DFT results

DFT (r2SCAN) gives MgO in Fm-3m a static dielectric constant of 9.8. As measured, it has a static permittivity of 9.65 (cubic, 298 K).
DFT (r2SCAN) gives ordered Ba0.5Sr0.5NbO3 in Fm-3m, #225 a least plasma energy over polarisations of 4.74 eV, a share of sunlight that a flat surface absorbs of 36 %, a plasmonic quality −ε1/ε2 at 633 nm of 4.27, a reflectance at 633 nm of 80 %, a transmittance of daylight through a film 10 nm thick of 97 % and a contrast of the reflectance between polarisations at 633 nm of 0 points.
hybrid DFT (HSE06) predicts that BaBi2O6 in P-31m, #162 has a calculated least direct gap of 2.65 eV. When BaBi2O6 (P-31m) is measured, the band gap is 2.6 eV (powder, 295 K, diffuse reflectance).
PET-OMat-S (machine-learned potential) predicts that MnFeCo6 in P4/mmm, #123 has a lowest optical phonon at the zone centre (negative if imaginary) of 126.5 cm⁻¹.
learned potential, on a structure that it relaxed and DFT didn't gives a ZrCu2P2(0001) slab in P-3m1, #164 an adsorption energy of H by a learned potential, which relaxed the structure of 0.73 eV, an adsorption energy of CH3 by a learned potential, which relaxed the structure of 1.29 eV and an adsorption energy of H less that of CH3 by a learned potential, which relaxed the structure of -0.56 eV.
DFT (PBEsol) predicts that B2 ScAg ([001] axis strained by +3%, remaining dimensions unchanged) has a resistivity from phonons at 300 K (in the basal plane) of 23.20 μΩ cm, a resistivity from phonons at 300 K (along c) of 24.06 μΩ cm, an electron-phonon coupling constant λ of 0.401 and an electrons' mean free path at 300 K of 4.636 nm.
DFT (r2SCAN) gives VNiB2 in Pnma, #62 a volume of 8.6 Å³/atom.
RPBE predicts that a titanium disilicide(010) slab in Immm, #71 (8.5 Å thick film) (remark: doubtful: it includes the strain energy of another functional's geometry) has a surface energy of 1.59 J/m2.
DFT (r2SCAN) gives Ca2Bi in I4/mmm, #139 a density of 4.84 g/cm³, an energy above competing phases of -6 meV/atom and a cohesive energy of 3.08 eV/atom.
optB88-vdW gives a Hf2ZrCN2(10-10) slab in P-3m1, #164 (11.3 Å thick film) (remark: doubtful: it includes the strain energy of another functional's geometry) a surface energy of 3.06 J/m2.
r2SCAN+rVV10 predicts that ordered Rb0.5Li0.5LuS2 in R-3m, #166 (gap: HSE06, wavelength: 589, thickness: 500) has a calculated Kane energy of the transition across the least direct gap of 0.00 eV.
r2SCAN with independent particles and vdW-DF-cx's gap gives SrHgTeS in Cmc21 an electronic permittivity by independent particles of 9.93 and a spread of the onset of absorption between polarisations of 0.87 eV.